DFT results

| Crystal | Symmetry | measured | Functional | Result |
|---|---|---|---|---|
| A15 Mo₃Ge | No. 223 | - | PBEsol | average linear thermal expansion coefficient at 300 K 6.288 ×10⁻⁶ K⁻¹; overall Grueneisen parameter (T = 300 K) 1.853; constant-pressure heat capacity at 300 K 94.44 J/(mol K); entropy (298.15 K) 113.40 J/(mol K) |
| AlB2-type VB2 | P6/mmm | linear thermal expansion coefficient 7.6 10⁻⁶/K (300 to 1300 K), heat capacity 48.6 J/(mol K) (hexagonal), standard entropy 7.2 cal/(mol K) (298 K) | PBEsol | average linear thermal expansion coefficient at 300 K 5.386 ×10⁻⁶ K⁻¹; overall Grueneisen parameter (T = 300 K) 1.465; constant-pressure heat capacity at 300 K 45.57 J/(mol K); entropy (298.15 K) 30.72 J/(mol K) |
| hexagonal TiB₂ | - | linear thermal expansion coefficient 8.28 10⁻⁶/K, linear thermal expansion coefficient 6.6 10⁻⁶/K (hexagonal, in the basal plane, 298 to 1273 K), linear thermal expansion coefficient 8.5 10⁻⁶/K (along c, 300 K, high-temperature X-ray powder diffraction), heat capacity 10.58 cal/(mol K) (298 K) | PBEsol | softest optical mode frequency at q = 0 (negative if unstable) 525.8 1/cm; average linear thermal expansion coefficient at 300 K 4.655 ×10⁻⁶ K⁻¹; α⊥c(300 K) 3.509 ×10⁻⁶ K⁻¹; linear expansion coefficient α∥c at 300 K 6.945 ×10⁻⁶ K⁻¹; overall Grueneisen parameter (T = 300 K) 1.281; constant-pressure heat capacity at 300 K 43.71 J/(mol K) |
| hexagonal TiWN₂ | No. 187 | - | PET-OMAD-S (machine-learned potential) | softest optical mode frequency at q = 0 (negative if unstable) 213.7 1/cm; average linear thermal expansion coefficient at 300 K 5.050 ×10⁻⁶ K⁻¹; α⊥c(300 K) 5.174 ×10⁻⁶ K⁻¹; linear expansion coefficient α∥c at 300 K 4.803 ×10⁻⁶ K⁻¹; overall Grueneisen parameter (T = 300 K) 1.480; constant-pressure heat capacity at 300 K 73.28 J/(mol K) |